DFT results

Ba2AgIn in P4/mmm was studied in r²SCAN, where its average Ba Bader charge equals 1.12 e, its average Ag Bader charge equals -1.00 e and its average In Bader charge equals -1.23 e.
Within r²SCAN, La5Au2Sb in I4/mcm is found to have a Js of 0.055 T and a spin polarisation at the Fermi level of 13 %.
NaCN in Pnma was studied in r²SCAN+D4, where its heat of formation equals -0.27 eV/atom. When NaCN (Fm-3m) is measured, the formation enthalpy is -22.47 kcal/mol (298 K).
LaAgAuSi2 in I-4m2 was studied in r²SCAN, where its main component Vzz of the EFG tensor at Si equals -1.28 ×10²¹ V/m².
sulvanite-type Cu3VTe4 was studied in r²SCAN+rVV10, where its crystal density equals 6.23 g/cm3, its E_hull (compound itself excluded from the hull) equals -28 meV atom⁻¹ and its cohesive energy (E_coh) equals 3.68 eV/atom.
A nitrogen substitutional on oxygen (NO) in CaGe2O5 in Pbam (4h site at (0.16, 0.07, 0.5)) was studied in r²SCAN with HSE06 band edges (remark: further charges may be stable), where its no-phonon line energy for hole trapping by the defect in charge state -1 equals 2.62 eV, its relaxation energy for hole capture in charge state -1 equals 1.27 eV, its average phonon energy for hole capture in charge state -1 equals 54 meV, its lower-bound Huang-Rhys factor for capture of a hole by the defect with charge -1 equals 23.4, its crossing-point barrier for nonradiative multiphonon hole capture by the center in charge state -1 equals 0.36 eV and its PL peak position for radiative hole capture by the -1 charge state equals 1.35 eV.
Within LDA, Ni2In3 in P-3m1 (-0.8% uniaxial strain along [11-20]) is found to have a calculated E_gap of 0.00 eV.
Neutral bismuth on the yttrium site (BiY) (11-fold site) in Y6CuBi2 in P31m (27-atom cell, μi = μi(pure element)) was studied in HSE (remark: doubtful: it includes the strain energy of another functional's geometry), where its formation enthalpy equals 0.36 eV.
Within r²SCAN, CrRh2Ir in P4/mmm is found to have a mean imaginary part of the interband dielectric function from 800 to 2500 nm of 77.
Within r²SCAN, TlOsF6 in R-3m is found to have an abs(m_spin) on Os (SOC) of 1.36 μB.
Within r²SCAN+U+rVV10, MnHPO3·H2O in Cc is found to have an exfoliation energy per unit area of 13.0 meV/Å^2.
Within r²SCAN, Ba2YNbO6 in Pn-3 is found to have a mean atomic volume of 15.1 A^3/atom. Experimentally, Ba2YNbO6 (Fm-3m) has a volume of 14.99 Å³/atom (diffraction).
Al4SbAs3 in P21 was studied in r²SCAN, where its conduction-band effective mass equals 0.08 m_e.
Within r²SCAN+U, SrCuCoF6 in C2 is found to have a bulk elastic modulus of 69 GPa.
Within r²SCAN+rVV10 shifted to the HSE06 gap, RbCuRuCl6 in C2 is found to have an optical absorption edge at 10 μm⁻¹ (direct transitions only) of 1.80 eV, a direct optical absorption coefficient α at λ = 589 nm of 22 per μm and an ideal PCE at 0.5 μm absorber thickness (direct transitions only) of 19.3 %.
Within r²SCAN, a random solid solution of Lu2Ru1.5Sn0.5O7 in Fd-3m is found to have a heat of formation of -2.51 eV/atom.
Within r²SCAN+U, MnPtHfO6 in P42nm is found to have an electron effective mass mn* (density of states) of 1.2 m_e, an effective density of states for electrons at room temperature of 3.5e+19 cm^-3, an energy difference from the first conduction band to the next with the same spin of 0.14 eV, an effective mass of a hole (m*h) of 3.4 m_e, a hole density-of-states effective mass of 3.7 m_e and an effective density of states in the valence band at room temperature of 1.8e+20 cm^-3.
In2SnSe in I-42d (at 300 K) was studied in r²SCAN+rVV10, where its a-axis lattice thermal conductivity equals 4.0 W m-1 K-1, its phonon thermal conductivity along b equals 4.0 W m-1 K-1 and its c-axis phonon thermal conductivity kph equals 3.7 W m-1 K-1.
Within r²SCAN + spin-orbit coupling, electrons in ScSi4B18C in C2/m (remark: The undoped crystal's own electrons and holes change the coefficient by 10 μV/K or more up to 10¹⁸ per cm³ at 900 K, and the second set's often at heavier doping and lower temperature too. Those values hang on the gap, and on giving electrons and holes the same relaxation time. r2SCAN usually makes a gap too narrow) is found to have a thermoelectric power (TEP) at 600 K with doping of 1e+18 per cubic centimetre of -601 μV/K, a thermoelectric power (TEP) at 600 K with doping of 1e+19 per cubic centimetre of -405 μV/K, a thermoelectric power (TEP) at 600 K with doping of 1e+20 per cubic centimetre of -228 μV/K and a thermoelectric power (TEP) at 600 K with doping of 1e+21 per cubic centimetre of -109 μV/K.
Within r²SCAN, Na3BiO3 in I-43m is found to have an elastic constant C11 of 81.9 GPa, an elastic constant C12 of 26.6 GPa and an elastic constant C44 of 29.8 GPa.
Within GGA-PBEsol, Mg2PbZnS4 in P3m1 is found to have a mean atomic volume of 24.1 A^3/atom.
An interstitial copper atom (Cu(i)) in Sc4In2O9 in P-3c1 was studied in r²SCAN, where its change in total magnetization of the cell upon insertion of one Cu atom equals 0.00 μB.
Within r²SCAN, Ba3Ag2In4 in C2/m is found to have a wavelength of the reflectance dip of 480 nm and a reflectance at the dip of 48 %.
Hf2Pd in Fd-3m was studied in r²SCAN, where its DOS at EF with SOC equals 1.02 per eV per atom.